Q: What does r²SCAN+U give for LiUOsO6 (space group R3)?
A: The theoretical band gap is 0.95 eV.

When unstrained NbC0.5 (alloy, orthorhombic) is measured, the band gap is 0 eV (a metal, no gap).
Task: estimate the PBE result for niobium hemicarbide (space group P-3m1) (under +2.25% shear between [11-20] and [0001]).
Answer: theoretical band gap 0.00 eV

Task: estimate the HSE06 result for RbSbO2 (space group C2/c).
Answer: theoretical least direct gap 3.32 eV and density 4.55 g/cm³

Task: estimate the PBE result for B2 ruthenium monoaluminide (space group Pm-3m) (-1% biaxial strain parallel to (001)).
Answer: resistivity times mean free path, ρλ (in the basal plane) 5.558 10⁻¹⁶ Ω m², resistivity times mean free path, ρλ (along c) 5.716 10⁻¹⁶ Ω m², energy relative to the unstrained cell 2.866 meV/atom and mean in-plane stress, positive in tension -3.375 GPa

Q: What does GLLB-SC give for rock-salt strontium monosulfide (space group Fm-3m) (+1.2% biaxial strain parallel to (001)) (remark: doubtful)?
A: The electron effective mass is 0.45 m_e.

In experiments on CsBF4 (barite type, Pnma), the density is 3.305 g/cm³.
Q: What does HSE06 give for CsBF4 (space group P63mc)?
A: The theoretical least direct gap is 9.15 eV, the density is 3.01 g/cm³ and the energy above competing phases is 41 meV/atom.

Task: estimate the r2SCAN result for LaYCF (space group P-3m1).
Answer: volume 19.5 Å³/atom

Q: What does PBE give for Rb3AlF6 (space group Fm-3m)?
A: The density is 3.58 g/cm³, the energy above competing phases is 6 meV/atom and the cohesive energy is 4.40 eV/atom.

As measured, KYbO2 (R-3m) has a saturation moment per atom of 0.3675 μB (powder, 0.54 K, pulsed-field magnetization).
Task: estimate the r2SCAN result for KYbO2 (space group R-3m).
Answer: largest atomic moment 0.91 μB, magnetisation 0.19 T and lead of parallel spins over the best other order 0.0 meV per magnetic atom

Task: estimate the r2SCAN result for W2CoNiSi2 (space group Ama2) (non-spin-polarized).
Answer: theoretical band gap 0.00 eV

Q: What does PBEsol give for Mo2NbCN2 (space group P3m1)?
A: The lowest optical phonon at the zone centre (negative if imaginary) is 159.2 cm⁻¹, the resistivity from phonons at 300 K (in the basal plane) is 23.97 μΩ cm, the resistivity from phonons at 300 K (along c) is 34.16 μΩ cm, the electron-phonon coupling constant λ is 0.544 and the electrons' mean free path at 300 K is 6.318 nm.

Task: estimate the r²SCAN+D4 result for HfTaTeI7 (space group P-1).
Answer: density 5.82 g/cm³ and energy above competing phases 41 meV/atom

Task: estimate the PBEsol result for NbSiC2 (space group P63mc).
Answer: lattice constant a 3.184 Å and lattice constant c 11.06 Å

Task: estimate the PBE result for LaMn2Os2B4 (space group P42).
Answer: lattice constant a 7.419 Å and lattice constant c 3.961 Å

Q: What does G0W0 from r²SCAN give for Sc2O2(OH)F (space group Pm)?
A: The theoretical least direct gap by G0W0 with spin-orbit coupling is 7.66 eV and the theoretical excess of the least direct gap over the band gap by G0W0 with spin-orbit coupling is 0.32 eV.

Task: estimate the r²SCAN+rVV10 result for InTeI (space group Pmmn).
Answer: magnetic moment 0.00 μB/atom

Experimentally, ZnF2 (P42/mnm) has a density of 4.95 g/cm³ (298 K) and a cohesive energy of 244.8 kcal/mol, or 3.539 eV per atom.
Q: What does r2SCAN give for rutile ZnF2 (space group P42/mnm)?
A: The density is 4.96 g/cm³, the energy above competing phases is -2559 meV/atom and the cohesive energy is 3.67 eV/atom.

Task: estimate the PBE result for dicobalt phosphide (space group Fm-3m) (using the Ir2P cell parameters) (remark: doubtful).
Answer: density of states within about 0.2 eV of the Fermi level 0.845 states/eV per atom

In experiments on CaZn2As2 (P-3m1), the volume is 21.03 Å³/atom (diffraction).
Task: estimate the PBEsol result for CaZn2As2 (space group P-3m1).
Answer: volume 20.4 Å³/atom

Task: estimate the r²SCAN+U result for Fe3Al2Si3O12 (space group Cc) (remark: the magnetic order is undecided).
Answer: largest atomic moment 3.56 μB, magnetisation 0.00 T and lead of parallel spins over the best other order -2 meV per magnetic atom

Measurements on CaCl2 (Pnnm) find a volume of 28.09 Å³/atom (diffraction).
Q: What does r2SCAN give for orthorhombic CaCl2 (space group Pnnm)?
A: The volume is 28.1 Å³/atom.

Task: estimate the PBEsol result for CaMgPt (space group I4/mmm).
Answer: theoretical band gap 0.00 eV

Q: What does PET-OMat-S (machine-learned potential) give for SrCdGe (space group P-6m2)?
A: The shear modulus (Hill average) is 22.04 GPa, the Young's modulus (Hill average) is 55.65 GPa, the elastic constant C11 is 91.45 GPa, the elastic constant C12 is 29.57 GPa, the elastic constant C13 is 23.28 GPa and the elastic constant C33 is 42.90 GPa.

When ZnS (P63mc) is measured, the hole mass is 0.49 m_e (in the basal plane, top).
Task: estimate the LDA result for wurtzite ZnS (space group P63mc).
Answer: hole mass (harmonic mean over directions) 0.411 m_e

Measurements on CuBr (F-43m) find a band gap of 2.94 eV (298 K).
Task: estimate the HSE06 result for copper monobromide-IV.
Answer: theoretical band gap 2.54 eV

Measurements on unstrained Rb (Im-3m) find a volume of 88.23 Å³/atom (77 K, diffraction).
Q: What does MACE-MPA-0 (machine-learned potential) give for elemental rubidium (space group Im-3m) (+0.8% biaxial strain parallel to (111))?
A: The volume is 88.9 Å³/atom.

Experimentally, GeO2 (P42/mnm) has a C44 of 161.5 GPa (rutile structure, 298 K), a Poisson's ratio of 0.26 (tetragonal, isotropic average), a longitudinal speed of sound of 8.56 km/s (rutile, 293 K, Hill average of single-crystal elastic constants, ultrasonic pulse), a transverse speed of sound of 4.9 km/s (rutile, 298 K) and a Debye temperature of 773.3 K (rutile, 293 K, from elastic constants, Hill average of single-crystal elastic constants, ultrasonic pulse).
Q: What does PET-OMAD-S (machine-learned potential) give for rutile GeO2 (space group P42/mnm)?
A: The elastic constant C44 is 145.7 GPa, the Poisson's ratio (Hill average) is 0.259, the longitudinal speed of sound in a polycrystal is 8.086 km/s, the transverse speed of sound in a polycrystal is 4.609 km/s and the elastic Debye temperature is 722.2 K.

Q: What does r2SCAN give for PbTaS2 (space group P-6m2) (wavelength: 633, thickness: 10)?
A: The least plasma energy over polarisations is 2.65 eV, the reflectance at 633 nm is 41 %, the plasmonic quality −ε1/ε2 at 633 nm is 0.00, the lightness L* is 69, the redness a* is 2 and the yellowness b* is 1.

Q: What does MACE-MPA-0 (machine-learned potential) give for a freestanding sheet of Na2ReIBr5?
A: The formation energy is -0.98 eV/atom.

Q: What does PBE give for BaZnSbAs (space group P4/nmm)?
A: The magnetic moment is 0.00 μB/atom.

Task: estimate the r2SCAN result for IrPb (space group P63/mmc).
Answer: shear modulus 52 GPa and Young's modulus 139 GPa

Q: What does r2SCAN give for sodium yttrium orthosilicate (space group Pnma)?
A: The density is 3.69 g/cm³, the energy above competing phases is -30 meV/atom and the cohesive energy is 6.25 eV/atom.